Formula  Space group  Case  Functional  Remark  Result
SnBi2Sb  No. 166  -  r2SCAN+rVV10  metallic, and in good metals electrons carry most of the heat  bulk-to-shear modulus ratio 2.35; speed of sound (longitudinal) 3.17 km/s; S-wave velocity V_S 1.65 km/s; mean sound speed 1.85 km/s; Debye temperature 175 K; minimum lattice thermal conductivity 0.36 W/mK
FeScO2Cl2  No. 25  -  HSE  -  calculated smallest direct band-gap energy E_g,dir 3.43 eV
Ba3Sr3Pb2SbGe3  C2  -  HSE  -  volume per atom 35 A^3/atom
KTlO2  No. 166  -  r²SCAN  -  principal component of the electric field gradient at the oxygen site -3.46 ×10²¹ V/m²; EFG asymmetry (O) 0.00; O quadrupolar coupling constant C_Q (absolute value) 2.14 MHz; highest-frequency O NQR line 0.642 MHz
Cs3Tl2GaO6  No. 12  -  HSE  -  volume per atom 17 A^3/atom
Ti3Ir2NiGaSi2  No. 38  -  GGA-PBEsol  -  volume per atom 14 A^3/atom
Ca2RhCuIn  Imm2  -  r²SCAN  -  elastic tensor component C11 115 GPa; elastic tensor component C12 45.5 GPa; elastic tensor component C13 63.7 GPa; elastic tensor component C22 78.4 GPa; elastic tensor component C23 34.4 GPa; elastic tensor component C33 112 GPa
Ca3AuIn3Si2  No. 189  -  r²SCAN  -  average atomic basin volume of calcium from Bader analysis 14.3 Å3; average atomic basin volume of gold from Bader analysis 29.1 Å3; average atomic basin volume of indium from Bader analysis 24.4 Å3; average atomic basin volume of silicon from Bader analysis 31.1 Å3
Li8AuIn2  No. 166  -  r²SCAN  -  Fermi-level density of states 0.30 per eV per atom
Mg2AlSbN4  No. 31  [001] axis strained uniaxially by -1.5%  HSE  -  longest Mg–neighbour distance in the first coordination sphere 2.097 angstrom; average transverse strain 0.357 %
Nb6AlTe  No. 200  -  r²SCAN  -  interband contribution to ε_2 at 0.5 eV 78; interband contribution to ε_2 at 0.75 eV 67; interband contribution to ε_2 at 1 eV 48; interband contribution to ε_2 at 1.25 eV 50; interband contribution to ε_2 at 1.5 eV 38; interband contribution to ε_2 at 2 eV 27
CaAl2O4  P4122  -  PBEsol ΔSCF, scaled to measurement  -  estimated position of the lowest-energy 4f–5d absorption of trivalent cerium 2.57 eV
CuInSiSe4  I-4  -  r2SCAN+rVV10  -  average phonon frequency of the Cu atoms 120 cm⁻¹; average phonon frequency of the In atoms 123 cm⁻¹; average phonon frequency of the Si atoms 360 cm⁻¹; average phonon frequency of the Se atoms 153 cm⁻¹
chalcopyrite GaAlAs2  I-42d  -  r2SCAN+rVV10  -  maximum electromechanical coupling coefficient k_t² 0.1 %; maximum longitudinal piezoelectric strain coefficient 1.18 pC/N; maximum longitudinal piezoelectric constant e_33 0.14 C/m2; max. clamped-film piezoelectric constant e31,f 0.12 C/m2; g_33,max 11.5 mV m/N; max. harvester FoM e31,f²/ε 0.1 GPa
PN2H  P212121  -  r²SCAN  -  shear modulus of elasticity 62 GPa; tensile modulus 143 GPa
RbC6HO4Cl2·2H2O  P21/c  -  r2SCAN+rVV10  -  elastic tensor component C46 0.1 GPa